DFT results

Task: estimate the HSE06 result for aluminum orthoborate (space group C2/c, #15).
Answer: bulk modulus in HSE06 267 GPa, shear modulus in HSE06 190 GPa and Young's modulus in HSE06 460 GPa
In experiments on AlBO3 (R-3c), the bulk modulus is 207.2 GPa (synchrotron powder XRD in a diamond anvil cell at room temperature).

Q: What does HSE06 give for theta-tantalum nitride (space group P-6m2, #187)?
A: The bulk modulus in HSE06 is 374 GPa, the shear modulus in HSE06 is 274 GPa and the Young's modulus in HSE06 is 660 GPa.
Experiment gives it a bulk modulus of 351 GPa (powder, in situ high-pressure X-ray diffraction). Experiment gives TaN (hcp) a Young's modulus of 575.6 GPa.